Experimental results

H5C4NO2 (Pbca, Z = 8, 135 K, diffraction) by measurement -> volume of the unit cell 904 Å³, or 9.42 Å³ per atom
Al2Pt (Fm-3m, 12 atoms per cell, polycrystal, XRD) by measurement -> volume of the unit cell 207.8 Å³, or 17.32 Å³ per atom
FeTiO3 (ilmenite, R-3, hexagonal axes, Z = 6) by measurement -> volume of the unit cell 314.7 Å³, or 10.49 Å³ per atom
Pb3O4 (minium, P42/mbc, 28 atoms per cell) by measurement -> volume of the unit cell 510.1 Å³, or 18.22 Å³ per atom
Ni6BSi2 (Fe2P type, P-62m, Z = 1) by measurement -> volume of the unit cell 93.44 Å³, or 10.38 Å³ per atom
Os2B3 (P63/mmc, 10 atoms per cell) by measurement -> volume of the unit cell 94.87 Å³, or 9.49 Å³ per atom
CaHg3 (Ni3Sn type, P63/mmc, Z = 2) by measurement -> volume of the unit cell 191.4 Å³, or 23.92 Å³ per atom
Au5Hg8 (Cu5Zn8 type, I-43m, Z = 4) by measurement -> volume of the unit cell 976.2 Å³, or 18.77 Å³ per atom
VFeH2O5 (P-1, 18 atoms per cell, diffraction) by measurement -> volume of the unit cell 189.8 Å³, or 10.54 Å³ per atom
CdHg3C6S6N6Cl2 (R3c, hexagonal axes, 288 atoms per cell, diffraction) by measurement -> volume of the unit cell 6517 Å³, or 22.63 Å³ per atom
CdF2 (CaF2 type, Fm-3m, 12 atoms per cell, powder, 303 K, X-ray diffraction) by measurement -> volume of the unit cell 157.3 Å³, or 13.11 Å³ per atom
Mg2Ga5 (Mg2Ga5 type, tI28, I4/mmm, 28 atoms per cell) by measurement -> volume of the unit cell 529.2 Å³, or 18.90 Å³ per atom
H5C4IN2O (P-1, 26 atoms per cell, 296 K, diffraction) by measurement -> volume of the unit cell 323 Å³, or 12.42 Å³ per atom
C16H22N2O4S (P1, Z = 1, 173 K, diffraction) by measurement -> volume of the unit cell 439.8 Å³, or 9.77 Å³ per atom
YMnO3 (P63cm, 30 atoms per cell, 293 K, diffraction) by measurement -> volume of the unit cell 372.3 Å³, or 12.41 Å³ per atom
Si3Ir (P63mc, 8 atoms per cell, diffraction) by measurement -> volume of the unit cell 108.6 Å³, or 13.57 Å³ per atom
TiF3 (R-3c, hexagonal axes, Z = 6, diffraction) by measurement -> volume of the unit cell 348.8 Å³, or 14.53 Å³ per atom
SnSe (orthorhombic Pnma layered, Pnma, 8 atoms per cell, 295 K, earlier experimental crystal structure) by measurement -> volume of the unit cell 212.3 Å³, or 26.54 Å³ per atom
Au2Bi (maldonite, Fd-3m, Z = 8) by measurement -> volume of the unit cell 504 Å³, or 21.00 Å³ per atom
NbFeF6 (R-3, hexagonal axes, 24 atoms per cell, diffraction) by measurement -> volume of the unit cell 358 Å³, or 14.92 Å³ per atom
Ca5F(PO4)3 (H5_7 type, P63/m, 42 atoms per cell) by measurement -> volume of the unit cell 525 Å³, or 12.50 Å³ per atom
YAsO4 (I41/a, Z = 4, single crystal, single-crystal X-ray diffraction) by measurement -> volume of the unit cell 278.2 Å³, or 11.59 Å³ per atom
PdTe2 (P-3m1, 3 atoms per cell, X-ray diffraction) by measurement -> volume of the unit cell 72.4 Å³, or 24.13 Å³ per atom
La (α, hexagonal, P63/mmc, 4 atoms per cell) by measurement -> volume of the unit cell 150.1 Å³, or 37.53 Å³ per atom
ScPdBi (half-Heusler (MgAgAs type), F-43m, 12 atoms per cell, single crystal, X-ray diffraction) by measurement -> volume of the unit cell 265.8 Å³, or 22.15 Å³ per atom
Sb (R-3m, hexagonal axes, 6 atoms per cell, 78 K, diffraction) by measurement -> volume of the unit cell 180 Å³, or 29.99 Å³ per atom
Y5Si3 (D8_8, P63/mcm, 16 atoms per cell) by measurement -> volume of the unit cell 385 Å³, or 24.06 Å³ per atom
TaCuS3 (Pnma, Z = 4, diffraction) by measurement -> volume of the unit cell 396 Å³, or 19.80 Å³ per atom
C20H22CuO4 (P-1, 47 atoms per cell, 298 K, diffraction) by measurement -> volume of the unit cell 461.3 Å³, or 9.81 Å³ per atom
Rb2O (cF12, Fm-3m, 12 atoms per cell) by measurement -> volume of the unit cell 307.5 Å³, or 25.63 Å³ per atom
C10H19NO6 (P1, 36 atoms per cell, 120 K, diffraction) by measurement -> volume of the unit cell 280.2 Å³, or 7.78 Å³ per atom
TbN (NaCl type, Fm-3m, 8 atoms per cell) by measurement -> volume of the unit cell 120.3 Å³, or 15.03 Å³ per atom